At the DFT-r2SCAN level, Pd7AsP2 (space group I4/mmm) shows a maximum ρλ over the transport axes of 84.1 ×10⁻¹⁶ Ω m².
According to DFT-HSE06, K3TbDy2O6 (space group C2/m, monoclinic) (remark: 4f levels left out) has a calculated bandgap energy of 5.51 eV.
According to r2SCAN with HSE06 band edges, substitutional aluminum on the tin site (AlSn) in tin(IV) sulfite (Sn(SO3)2) (space group P2_1/c, monoclinic) (growth conditions most conducive to defect formation) (remark: further charges may be stable) has a formation energy E_f of the defect with charge -1 for a Fermi level at the top of the valence band of 3.16 eV.
According to DFT-r2SCAN, KLa2NbO6 (space group C2/m, monoclinic) (+3% biaxial strain in (010), no Poisson relaxation) (remark: without LO-TO splitting) has a highest optical phonon frequency at Γ of 770 cm⁻¹.
At the HSE12s level, LaAuGe2 (space group R-3m, rhombohedral) shows a wavenumber of the lowest-lying optical phonon at the Brillouin zone centre (negative if imaginary) of 91.06 cm⁻¹.
At the RPBE level, Ba2B6O9(OH)4 (space group P21) shows a volume per atom of 10.9 Å3/atom. When it is measured, the volume is 9.86 Å³/atom (296 K, diffraction).
At the DFT (LDA) level, WRuCoPt (space group Pmmm) shows a N(E) within ~0.2 eV of EF of 0.889 states/eV per atom, an average vF of 2.943 10⁵ m/s and a largest local magnetic moment (spin contribution) of 0.000 Bohr magnetons.
According to r2SCAN+rVV10, a (103)-oriented chalcopyrite magnesium silicon arsenide surface has an E_surf of 0.97 J m⁻².